DFT results

Task: estimate the DFT-r2SCAN result for Ni substituting for Pd (4-fold site) in Y2Pd3RhGe4 [C222, orthorhombic] (1/9 substitution).
Answer: substitution energy 0.38 eV

Task: estimate the r2SCAN with HSE06 band edges result for S on F's site in SrAlF5 [P21/c] (site 4e at 0.22 0.61 0.85) (remark: further charges may be stable).
Answer: transition level above valence band (0/-1) 5.40 eV and transition level below conduction band (0/-1) 4.42 eV

Task: estimate the DFT-HSE06 result for Cs2NaAmBr6 [Fm-3m].
Answer: theoretical band gap 2.53 eV

Q: What does DFT-PBEsol give for Cs2AuCl [Cmcm, orthorhombic]?
A: The volume is 40.0 Å³ per atom.

Task: estimate the DFT-r2SCAN result for a pair made of F substituting for N and S substituting for N in hexagonal GaN.
Answer: transition level above valence band (+3/+1) 1.25 eV

Task: estimate the DFT-r2SCAN result for Ta3W2Ir [P4/mmm].
Answer: unscreened plasma energy of free electrons 4.92 eV, least unscreened plasma energy over polarisations 4.45 eV, plasmonic quality −ε1/ε2 at 633 nm 0.10, sunlight absorbed by an opaque piece 36 %, daylight through a 10 nm film 16 % and width of hyperbolic range 0.00 eV

Task: estimate the DFT-r2SCAN result for Sr2BiAlS5 [Cmc2_1, orthorhombic].
Answer: field gradient Vzz (Bi) -20.7 ×10²¹ V/m², field gradient's asymmetry (Bi) 0.19, quadrupole coupling size (Bi) 211 MHz, highest NQR line (Bi) 35.1 MHz, field gradient Vzz (Al) -1.39 ×10²¹ V/m² and field gradient's asymmetry (Al) 0.42

Q: What does DFT-PBEsol give for RuO2 [P42/mnm]?
A: The resistivity from phonons at 300 K (in the basal plane) is 38.58 μΩ cm, the resistivity from phonons at 300 K (along c) is 40.38 μΩ cm, the electron-phonon coupling constant λ is 0.902 and the electrons' mean free path at 300 K is 4.356 nm.
Experiment gives it a resistivity of 40 μΩ cm (298 K) and a resistivity of 36 μΩ cm (along c, 295 K, AC four-probe).

Q: What does DFT-r2SCAN give for Sr2InReO6 [P21/c]?
A: The electron mass (at 22° from the normal to the bc plane) is 1.4 m_e, the electron mass (along b) is 3.8 m_e and the electron mass (at 3° from [10−1]) is 4.8 m_e.

Task: estimate the r2SCAN+rVV10 with HSE06 band edges result for a Sb antisite on the Se site in orthorhombic Sb2Se3 [Pnma, orthorhombic] (Wyckoff 4c, x = 0.37, y = 0.25, z = 0.55, in the chemical potential limit that most favors the defect).
Answer: formation energy with Fermi level in mid gap 0.72 eV

Task: estimate the DFT-PBEsol result for SnSeTe [P-3m1].
Answer: theoretical band gap 0.00 eV

Task: estimate the DFT-r2SCAN result for a neutral vacant N site in Ba2ZnN2 [I4/mmm, tetragonal] (N-rich).
Answer: defect formation energy 1.17 eV

Task: estimate the DFT-r2SCAN result for CaPd3P [Aea2, orthorhombic].
Answer: shear modulus 31.9 GPa, Young's modulus 87.3 GPa, Poisson ratio 0.37, density 7.27 g/cm³, hydrostatic bulk modulus 109 GPa and universal anisotropy index 1.2

Q: What does r2SCAN+rVV10 give for BaGeTe3 [C2/m, monoclinic]?
A: The energy above hull is 98 meV/atom, the cohesive energy is 3.59 eV/atom, the density is 5.45 g/cm³ and the formation energy with spin-orbit coupling is -0.824 eV/atom.

Task: estimate the DFT-PBEsol result for NaMnO2 [P2/c, monoclinic] (ε_[001] = +1.5%, uniaxial).
Answer: longest distance from Mn to its first shell of neighbours 1.918 Å and mean transverse strain -0.303 %

Q: What does r2SCAN+rVV10 give for the Sr(001)/fluorite-structured CaF2(110) interface (remark: this method failed a lab check: a work of adhesion's change between two substrates)?
A: The work of separation is 0.62 J/m², the work of adhesion (at most twice the metal's surface energy) is 0.62 J/m² and the contact angle is 61 degrees.

Task: estimate the r2SCAN+rVV10 shifted to the HSE06 gap result for ordered CdTe0.75S0.25 [Pmm2, orthorhombic].
Answer: theoretical onset above band gap 0.16 eV, onset of direct absorption at 10 per μm 2.92 eV, direct absorption at 589 nm 5.0 per μm and efficiency of an ideal solar cell 0.5 μm thick by direct absorption 28.9 %

Task: estimate the mBEEF result for PbCd2SnSe4 [Pmmm, orthorhombic].
Answer: theoretical band gap 0.00 eV

Q: What does r2SCAN+rVV10 give for the TiSe2/GaSe monolayer contact?
A: The unrelaxed work of separation is 0.236 J/m², the spacing is 3.47 Å, the work function of the contact is 5.51 eV and the change of vacuum level on adding the sheet is -0.181 eV.

Task: estimate the r2SCAN+rVV10 result for Y2H2Br3Cl [P3m1].
Answer: volume 21.4 Å³ per atom

Task: estimate the DFT-r2SCAN result for VWCoIr [Pmmm, orthorhombic].
Answer: field gradient Vzz (V) 2.60 ×10²¹ V/m², field gradient's asymmetry (V) 0.96, quadrupole coupling size (V) 3.26 MHz, highest NQR line (V) 0.630 MHz and field gradient Vzz (W) -6.15 ×10²¹ V/m²

Task: estimate the rev-vdW-DF2 result for TaSiP [P4/nmm, tetragonal].
Answer: lowest optical phonon at the zone centre (negative if imaginary) 95.56 cm⁻¹

Task: estimate the DFT-r2SCAN result for Zr4InAsN2 [P-6m2].
Answer: mean Bader basin volume (Zr) 14.0 Å³, mean Bader basin volume (In) 28.7 Å³, mean Bader basin volume (As) 22.7 Å³ and mean Bader basin volume (N) 13.1 Å³

Task: estimate the DFT-r2SCAN result for NaMo3S3 [P6_3/m, hexagonal].
Answer: nearest neighbours (Mo–S) 2.49 Å and nearest neighbours (Na–S) 3.17 Å